[r2SCAN] Ag2Au3Ga (C2/c, monoclinic): average volume per atom = 17.3 A^3/atom
[r2SCAN+rVV10 with HSE06 band edges] SrCa3Te4 (Cmmm), I on Te's site, site 4i at 0 0.25 0: (+1/0) thermodynamic transition level above the valence band edge = 2.27 eV, (+1/0) thermodynamic transition level below the conduction band edge = 0.04 eV
[optPBE-vdW] NaLi3Be2S4 (Cm): average volume per atom = 15.9 A^3/atom
[r2SCAN+SOC] La2ScInO6 (P21/c, monoclinic), electrons: Seebeck coefficient (1e+18 cm⁻³ doping, 900 K) = -811 μV K⁻¹, Seebeck coefficient (1e+19 cm⁻³ doping, 900 K) = -612 μV K⁻¹, Seebeck coefficient (1e+20 cm⁻³ doping, 900 K) = -414 μV K⁻¹, Seebeck coefficient (1e+21 cm⁻³ doping, 900 K) = -220 μV K⁻¹
[HSE06+SOC] ThAl4C4 (I4/m, tetragonal), holes: Seebeck coefficient (1e+18 cm⁻³ doping, 300 K) = 480 μV K⁻¹, Seebeck coefficient (1e+19 cm⁻³ doping, 300 K) = 295 μV K⁻¹, Seebeck coefficient (1e+20 cm⁻³ doping, 300 K) = 158 μV K⁻¹, Seebeck coefficient (1e+21 cm⁻³ doping, 300 K) = 64 μV K⁻¹
[r2SCAN] Ba8AuIn2 (C2/m, monoclinic): logarithmic derivative of the magnetic moment with respect to volume = 1.66, bulk modulus = 15.0 GPa
[HSE06] SnSi5Ge4 (Imm2, orthorhombic): formation enthalpy = 0.06 eV per atom
[r2SCAN] LaPdPt4 (P-6m2, hexagonal): unscreened Drude ħω_p = 4.55 eV, lowest of the three principal unscreened plasma energies = 4.09 eV, −Re(ε)/Im(ε) at a wavelength of 633 nm = 0.29, solar absorptance at zero transmittance = 36 %, visible light transmittance of a 10 nm film = 20 %, width of the hyperbolic region = 0.00 eV
[r2SCAN] MnPt4Cu (P21/m): density of electronic states at εF = 0.62 per eV per atom
[r2SCAN] CaPa2MoO8 (Cmmm, orthorhombic): Vzz(Ca) = 4.90 ×10²¹ V/m², (Vxx − Vyy)/Vzz at the Ca site = 0.65, modulus of the calcium nuclear quadrupole coupling e²Qq/h = 4.83 MHz, highest nuclear quadrupole resonance frequency of calcium = 0.990 MHz, Vzz(Mo) = 7.32 ×10²¹ V/m², (Vxx − Vyy)/Vzz at the Mo site = 0.67
[r2SCAN] VNiIr (Cm, monoclinic): Drude plasma energy ħΩ_p = 3.03 eV, √⟨v_F²⟩ = 2.46 ×10⁵ m/s, product of resistivity and mean free path = 14.5 ×10⁻¹⁶ Ω m², ωp,min = 2.58 eV, maximum plasma energy ħω_p = 3.41 eV, resistivity × MFP along the best axis = 11.9 ×10⁻¹⁶ Ω m²
[r2SCAN] Y3NbO7 (C2221, orthorhombic) (remark: signs depend on the cell's orientation): second-harmonic generation coefficient d14 = -0.05 pm/V
[r2SCAN+rVV10] InGaP2S8 (P222): average volume per atom = 27.0 A^3/atom
[r2SCAN] SrLaAg2Ga2 (P-3m1, trigonal): frequency of the lowest Γ-point optical mode (negative values denote imaginary frequencies) = 68.34 cm^-1
[r2SCAN] SrAcPd2 (Amm2, orthorhombic): width of the hyperbolic region = 0.00 eV, mean interband ε″ (800–2500 nm) = 20
[LDA] MgCd2Cl6, sheet: VBM depth below vacuum = 8.13 eV
[r2SCAN] Ti10Sn6B (P-31m, trigonal): density of electronic states at εF = 0.73 per eV per atom
[r2SCAN] La21Mo8C12Bi7 (Fm-3m): average volume per atom = 25.4 A^3/atom
[HSE06] Mg2HF3 (Amm2, orthorhombic): calculated minimum vertical gap between the valence and conduction bands = 7.29 eV, calculated Eg (with SOC) = 7.29 eV
[r2SCAN] gittinsite (CaZrSi2O7), 300 K: frequency ω at which the normalized cumulative κL of 100 nm grains reaches 50% = 124 cm^-1, frequency ω at which the normalized cumulative κL of 100 nm grains reaches 90% = 403 cm^-1
[r2SCAN+rVV10 and r2SCAN] ZnGaAlTe3Se (P1) (remark: signs depend on the cell's orientation): piezoelectric strain constant d11 = -0.7 pC/N, piezoelectric strain constant d12 = 0.4 pC/N, piezoelectric strain constant d13 = 0.3 pC/N, piezoelectric strain constant d14 = -1.6 pC/N, piezoelectric strain constant d15 = -1.4 pC/N, piezoelectric strain constant d16 = 0.1 pC/N
[r2SCAN] Mg6RhSb2 (P-62m): modulus of elasticity in shear = 20.6 GPa, Young's modulus E = 54.9 GPa, Poisson ratio = 0.33, volumetric mass density = 4.19 g/cm3, bulk modulus = 54.0 GPa, elastic anisotropy (universal index) = 0.15
[r2SCAN] CoIrAs6 (C2/m, monoclinic): Fermi-level DOS projected onto Co 3d orbitals (per eV per Co atom) = 0.008, Fermi-level DOS projected onto Ir 5d orbitals (per eV per Ir atom) = 0.001, Fermi-level DOS projected onto As 4s orbitals (per eV per As atom) = 0.001, Fermi-level DOS projected onto As 4p orbitals (per eV per As atom) = 0.001
[r2SCAN] Y6AgSi2S14 (P1): valence-band separation Ev1 − Ev2 within the VBM spin channel = 0.01 eV
[HSE06] LaAuTeS (Pbcm): calculated electronic band gap = 1.16 eV
[r2SCAN] Ti2Pt2InBi (I-42d, tetragonal): E_above_hull = 0.0 meV atom⁻¹, cohesive energy (E_coh) = 4.96 eV per atom, volumetric mass density = 10.93 g/cm3, spin-orbit-corrected formation energy per atom = -0.699 eV per atom
[r2SCAN] MnRhIrAl (F-43m, cubic): reflectance at 450 nm = 49 %, reflectance at 550 nm = 52 %, reflectance at 633 nm = 51 %, reflectance at 650 nm = 51 %
[PBEsol] IrPt2Sn (P4/mmm): average DOS within approximately ±0.2 eV of the Fermi level = 0.547 states/eV per atom, average Fermi velocity = 3.402 10⁵ m/s, modulus of rigidity (Hill average) = 101.0 GPa, isotropic Young's modulus in the Voigt–Reuss–Hill (VRH) scheme = 267.0 GPa, c11 = 362.3 GPa, c12 = 204.2 GPa
[PBEsol] full-Heusler Co2FeAl: average DOS within approximately ±0.4 eV of the Fermi level = 0.480 states/eV per atom, electron spin polarization in an energy window around EF = -10.38 %, largest on-site spin moment = 2.684 μB; vs observed: CoFe0.5Al0.5 (Pm-3m): ordered moment = 2.68 μB (film, 10 nm, for Fe, 300 K, XMCD sum rules)
[TASK] Al2Ga2TeSSe4 (Pm, monoclinic) (remark: doubtful): harmonic average of the effective mass of holes over crystal directions = 0.609 mₑ
[r2SCAN+U] Fe2(HPO3)3 (P63/m, hexagonal): Fe phonon band center = 248 cm^-1, H phonon band center = 1448 cm^-1, P phonon band center = 586 cm^-1, O phonon band center = 492 cm^-1
[r2SCAN+rVV10] amorphous tantalum bismuth aluminum oxide (Bi/(Ta+Bi+Al) = 0.29, Al/(Ta+Bi+Al) = 0.1) (remark: a learned potential made the glass): specific heat capacity in the harmonic approximation at 500 K = 0.331 J/(g K), specific heat capacity in the harmonic approximation at 600 K = 0.343 J/(g K)